Task: estimate the GGA-PBEsol result for SrCa2NSb in P4/mmm.
Answer: Voigt–Reuss–Hill shear modulus 47.95 GPa, aggregate Young's modulus Y (VRH) 112.7 GPa, highest Γ-point phonon frequency of the simulation cell 314.8 1/cm, Poisson's ratio (Voigt–Reuss–Hill average) 0.175, polycrystalline longitudinal elastic wave velocity vl 5.378 km s⁻¹ and polycrystalline shear wave velocity 3.377 km s⁻¹

Task: estimate the GGA-PBEsol result for tetragonal Br₂KRb in #123.
Answer: Voigt–Reuss–Hill shear modulus 7.44 GPa, aggregate Young's modulus Y (VRH) 19.08 GPa, highest Γ-point phonon frequency of the simulation cell 104.7 1/cm, mixing enthalpy with respect to Fm-3m KBr and Fm-3m RbBr 7.007 meV/atom, Poisson's ratio (Voigt–Reuss–Hill average) 0.283 and polycrystalline longitudinal elastic wave velocity vl 2.806 km s⁻¹

Task: estimate the GGA-PBEsol result for rhombohedral CaO₂Sr in #166 (at 4 GPa).
Answer: Voigt–Reuss–Hill shear modulus 77.49 GPa, aggregate Young's modulus Y (VRH) 192.7 GPa, elastic stiffness coefficient c11 220.1 GPa, elastic stiffness coefficient c12 72.22 GPa and elastic stiffness coefficient c13 80.65 GPa

In experiments on AgMgSb (I-4c2), the Young's modulus is 55 GPa (polycrystal, nanostructure, indentation).
Task: estimate the PET-OMAD-S (machine-learned potential) result for half-Heusler AgMgSb.
Answer: Voigt–Reuss–Hill shear modulus 15.18 GPa, aggregate Young's modulus Y (VRH) 42.10 GPa, elastic stiffness coefficient c11 69.04 GPa, elastic stiffness coefficient c12 58.23 GPa, elastic stiffness coefficient c44 29.36 GPa and highest Γ-point phonon frequency of the simulation cell 194.7 1/cm

Q: What does GGA-PBEsol give for InAlN2 in P3m1 (+1.6% biaxial strain in the (0001) plane)?
A: The Voigt–Reuss–Hill shear modulus is 74.63 GPa, the aggregate Young's modulus Y (VRH) is 191.7 GPa, the elastic stiffness coefficient c11 is 244.3 GPa, the elastic stiffness coefficient c12 is 93.85 GPa and the elastic stiffness coefficient c13 is 89.96 GPa.

Task: estimate the PET-OMAD-S (machine-learned potential) result for CuTlTe2 in I-42d.
Answer: Voigt–Reuss–Hill shear modulus 15.50 GPa, aggregate Young's modulus Y (VRH) 41.69 GPa, elastic stiffness coefficient c11 56.29 GPa, elastic stiffness coefficient c12 39.11 GPa, elastic stiffness coefficient c13 38.77 GPa and elastic stiffness coefficient c33 57.33 GPa

Experiment gives NiSnTi (F-43m) a shear modulus of 67.5 GPa (half-Heusler, isotropic polycrystal, printed as c44, RUS), a Young's modulus of 171.6 GPa and a Poisson's ratio of 0.271 (half-Heusler, polycrystal, RUS).
Task: estimate the PET-OMAD-S (machine-learned potential) result for half-Heusler NiSnTi.
Answer: Voigt–Reuss–Hill shear modulus 68.55 GPa, aggregate Young's modulus Y (VRH) 173.9 GPa, elastic stiffness coefficient c11 229.0 GPa, elastic stiffness coefficient c12 73.18 GPa, elastic stiffness coefficient c44 62.92 GPa and Poisson's ratio (Voigt–Reuss–Hill average) 0.268

Task: estimate the MACE-MPA-0 (machine-learned potential) result for tetragonal NbRu₂Ti in #123.
Answer: Voigt–Reuss–Hill shear modulus 72.50 GPa, aggregate Young's modulus Y (VRH) 196.1 GPa, elastic stiffness coefficient c11 363.6 GPa, elastic stiffness coefficient c12 119.2 GPa, elastic stiffness coefficient c13 175.3 GPa and elastic stiffness coefficient c33 326.3 GPa

Experiment gives MgO (Fm-3m) a shear modulus of 130.3 GPa (rock salt, single crystal, 300 K, Brillouin light scattering with XRD), a Young's modulus of 300 GPa (rock-salt), a C11 of 294 GPa (cubic), a C12 of 95.36 GPa and a C44 of 154.6 GPa (single crystal, 298 K).
Q: What does GGA-PBEsol give for periclase (MgO)?
A: The Voigt–Reuss–Hill shear modulus is 127.6 GPa, the aggregate Young's modulus Y (VRH) is 302.8 GPa, the elastic stiffness coefficient c11 is 300.1 GPa, the elastic stiffness coefficient c12 is 91.66 GPa and the elastic stiffness coefficient c44 is 146.0 GPa.

In the lab, Si (Fd-3m) shows a shear modulus of 66.5 GPa. In the lab, Si (phase not stated) shows a Young's modulus of 165 GPa (melt-infiltrated phase in composite matrix, nanoindentation).
Q: What does PET-OMAD-S (machine-learned potential) give for hexagonal diamond Si?
A: The Voigt–Reuss–Hill shear modulus is 49.82 GPa, the aggregate Young's modulus Y (VRH) is 125.2 GPa, the elastic stiffness coefficient c11 is 157.7 GPa, the elastic stiffness coefficient c12 is 57.91 GPa, the elastic stiffness coefficient c13 is 37.98 GPa and the elastic stiffness coefficient c33 is 186.2 GPa.

Task: estimate the PET-OMAD-S (machine-learned potential) result for tetragonal HfNiRuSi₂ in #119.
Answer: Voigt–Reuss–Hill shear modulus 85.79 GPa, aggregate Young's modulus Y (VRH) 223.6 GPa, elastic stiffness coefficient c11 258.2 GPa, elastic stiffness coefficient c12 161.3 GPa, elastic stiffness coefficient c13 133.3 GPa and elastic stiffness coefficient c33 338.9 GPa

Q: What does PET-OMat-S (machine-learned potential) give for VZrTi2N4 in P4/mmm?
A: The Voigt–Reuss–Hill shear modulus is 139.5 GPa, the aggregate Young's modulus Y (VRH) is 352.6 GPa, the elastic stiffness coefficient c11 is 439.8 GPa, the elastic stiffness coefficient c12 is 209.4 GPa, the elastic stiffness coefficient c13 is 120.8 GPa and the elastic stiffness coefficient c33 is 462.5 GPa.